At the DFT-r2SCAN level, CrSi2-type HfSn2 shows a theoretical density of 10.34 g cm⁻³, an energy above the convex hull of competing phases of -2 meV atom⁻¹, an atomization energy per atom of 4.56 eV per atom and an electronic density of states at the Fermi level N(EF) of 0.38 per eV per atom.
According to DFT-r2SCAN, RbK7GaSn in P3m1 has a theoretical density of 1.44 g cm⁻³, an energy above the convex hull of competing phases of 49 meV atom⁻¹, an atomization energy per atom of 1.36 eV per atom and an electronic density of states at the Fermi level N(EF) of 0.70 per eV per atom.
At the r2SCAN+rVV10 level, rhombohedral GaGeSe in R-3m shows a theoretical density of 5.11 g cm⁻³ and an atomization energy per atom of 3.71 eV per atom.
According to DFT-PBEsol, MnP-type PtSi has a theoretical density of 12.48 g cm⁻³, an average nearest-neighbour interatomic distance of 2.420 Å, a lattice parameter along the a axis of 5.578 Å, a b-axis lattice constant of 3.603 Å, a c of 5.908 Å and an average distance from the Pt site to its 10 nearest neighbors of 2.663 Å. In the lab, it shows a density of 12.394 g/cm³ (MnP type, X-ray density) and a = 5.577 Å (diffraction, on the paper's own axes).
At the DFT-r2SCAN level, tetragonal Pt5AlP in P4/mmm shows a theoretical density of 16.39 g cm⁻³, an energy above the convex hull of competing phases of -31 meV atom⁻¹, an atomization energy per atom of 5.72 eV per atom and an electronic density of states at the Fermi level N(EF) of 0.12 per eV per atom.
According to DFT-r2SCAN, cubic KBH4 in F-43m has a theoretical density of 1.23 g cm⁻³, an energy above the convex hull of competing phases of 6 meV atom⁻¹ and an atomization energy per atom of 3.18 eV per atom. Experiment gives KBH4 (F-43m) a density of 1.178 g/cm³ (cubic).
At the DFT-r2SCAN level, TmRuGa3 in Pm-3m shows a theoretical density of 9.40 g cm⁻³, an energy above the convex hull of competing phases of -10 meV atom⁻¹ and an electronic density of states at the Fermi level N(EF) of 0.342 per eV per atom.
At the DFT-r2SCAN level, orthorhombic Na3PO4 in Pnma shows a theoretical density of 2.80 g cm⁻³, an energy above the convex hull of competing phases of 27 meV atom⁻¹ and an atomization energy per atom of 4.59 eV per atom. Experiment gives Na3PO4 (P-421c) a cohesive energy of 3550.7 kJ/mol (enthalpy of atomisation at 298.15 K).
At the DFT-PBE level, Ba2SeCl2 in P-3m1 shows a theoretical density of 4.05 g cm⁻³, an energy above the convex hull of competing phases of 27 meV atom⁻¹ and an atomization energy per atom of 4.24 eV per atom.
According to DFT-r2SCAN, cubic Ta2MoOs in Fm-3m has a theoretical density of 16.60 g cm⁻³, an energy above the convex hull of competing phases of -93 meV atom⁻¹, an atomization energy per atom of 7.87 eV per atom and an electronic density of states at the Fermi level N(EF) of 0.249 per eV per atom.
According to DFT-r2SCAN, PdTh2O5 in C2/m has a theoretical density of 9.45 g cm⁻³, an energy above the convex hull of competing phases of 111 meV atom⁻¹ and an atomization energy per atom of 6.93 eV per atom.
According to DFT-PBE, tetragonal Sc2Cu in I4/mmm has a theoretical density of 4.23 g cm⁻³, an energy above the convex hull of competing phases of 58 meV atom⁻¹, an atomization energy per atom of 4.07 eV per atom and an electronic density of states at the Fermi level N(EF) of 1.43 per eV per atom.
According to DFT-r2SCAN, tetragonal La2Co7O2S8 in P-4m2 has a theoretical density of 4.66 g cm⁻³, an energy above the convex hull of competing phases of 45 meV atom⁻¹ and an atomization energy per atom of 4.94 eV per atom.
According to DFT-PBE, monoclinic Li5Ga2Al3S10 in C2 has a theoretical density of 2.37 g cm⁻³, an energy above the convex hull of competing phases of 7 meV atom⁻¹ and an atomization energy per atom of 3.89 eV per atom.
According to DFT-PBE, cubic ZrFeSb in F-43m has a theoretical density of 7.63 g cm⁻³, an energy above the convex hull of competing phases of 36 meV atom⁻¹, an atomization energy per atom of 5.05 eV per atom and an electronic density of states at the Fermi level N(EF) of 0.64 per eV per atom.
According to r2SCAN+rVV10, orthorhombic Hg2O in Cmcm has a theoretical density of 12.04 g cm⁻³, an energy above the convex hull of competing phases of 40 meV atom⁻¹ and an atomization energy per atom of 1.70 eV per atom.
According to DFT-r2SCAN, monoclinic Y4MnS7 in Cm has a theoretical density of 3.99 g cm⁻³, an energy above the convex hull of competing phases of 34 meV atom⁻¹ and an atomization energy per atom of 5.53 eV per atom. Measurements on Y4MnS7 (monoclinic, Y5S7 type, C2/m) find a density of 4 g/cm³ (X-ray density).
According to rev-vdW-DF2, trigonal DyI3 in P-31m has a theoretical density of 5.42 g cm⁻³ and an energy above the convex hull of competing phases of -193 meV atom⁻¹.
According to DFT-r2SCAN, cubic Ba2PbTiO6 in Fm-3m has a theoretical density of 7.35 g cm⁻³, an energy above the convex hull of competing phases of 5 meV atom⁻¹ and an atomization energy per atom of 5.52 eV per atom.
At the DFT-PBE level, cubic NaI in F-43m shows a theoretical density of 2.71 g cm⁻³, an energy above the convex hull of competing phases of 47 meV atom⁻¹ and an atomization energy per atom of 2.43 eV per atom. In experiments on NaI (Fm-3m), the density is 3.67 g/cm³ and the cohesive energy is 2.6 eV per atom (from formation heats).
At the DFT-r2SCAN level, rhombohedral Rh2PdPt in R3m shows a theoretical density of 14.58 g cm⁻³, an energy above the convex hull of competing phases of 51 meV atom⁻¹, an atomization energy per atom of 5.14 eV per atom and an electronic density of states at the Fermi level N(EF) of 1.64 per eV per atom.
At the r2SCAN+U level, tetragonal BaPbV2O6 in I4mm shows a theoretical density of 6.58 g cm⁻³.
At the r2SCAN+rVV10 level, monoclinic Tl2Te3 in Cc shows a theoretical density of 7.53 g cm⁻³, an energy above the convex hull of competing phases of 43 meV atom⁻¹ and an atomization energy per atom of 2.62 eV per atom. In experiments on it, the density is 7.988 g/cm³ (monoclinic, X-ray density, X-ray diffraction).
At the DFT-r2SCAN level, hexagonal ScAuCd in P-62m shows a theoretical density of 9.77 g cm⁻³, an energy above the convex hull of competing phases of -11 meV atom⁻¹, an atomization energy per atom of 3.44 eV per atom and an electronic density of states at the Fermi level N(EF) of 0.82 per eV per atom.
At the r2SCAN+rVV10 level, monoclinic In2Se2S in Cc shows a theoretical density of 4.95 g cm⁻³ and an atomization energy per atom of 3.43 eV per atom.
At the r2SCAN+rVV10 level, trigonal Si16Sb2As36Te9 in P-3 (non-spin-polarized) shows a theoretical density of 4.67 g cm⁻³ and an atomization energy per atom of 3.45 eV per atom.
At the DFT-r2SCAN level, trigonal Li15SnSb2 in P-3m1 shows a theoretical density of 2.41 g cm⁻³, an energy above the convex hull of competing phases of 19 meV atom⁻¹, an atomization energy per atom of 2.19 eV per atom and an electronic density of states at the Fermi level N(EF) of 0.15 per eV per atom.
According to DFT-PBE, orthorhombic K3AuSi4 in Pmmn has a theoretical density of 2.96 g cm⁻³, an energy above the convex hull of competing phases of -38 meV atom⁻¹ and an atomization energy per atom of 3.16 eV per atom.
At the DFT-r2SCAN level, monoclinic Ba3CuIrO6 in C2/c shows a theoretical density of 7.35 g cm⁻³, an energy above the convex hull of competing phases of 0 meV atom⁻¹ and an atomization energy per atom of 5.16 eV per atom.
At the DFT-r2SCAN level, alpha-Bi2O3 in P21/c (no spin) shows a theoretical density of 9.27 g cm⁻³ and an atomization energy per atom of 3.90 eV per atom. In the lab, Bi2O3 (P21/c) shows a cohesive energy of 1735.6 kJ/mol (298 K, enthalpy of atomisation at 298.15 K). In the lab, Bi2O3 (α (bismite), P21/c) shows a density of 9.371 g/cm³ (X-ray).
At the r2SCAN+U level, rhombohedral CrTaV2O6 in R3 shows a theoretical density of 6.69 g cm⁻³ and an energy above the convex hull of competing phases of 14 meV atom⁻¹.
According to r2SCAN+D4, monoclinic AcGeTe6 in Cm has a theoretical density of 6.78 g cm⁻³, an energy above the convex hull of competing phases of 93 meV atom⁻¹ and an electronic density of states at the Fermi level N(EF) of 0.31 per eV per atom.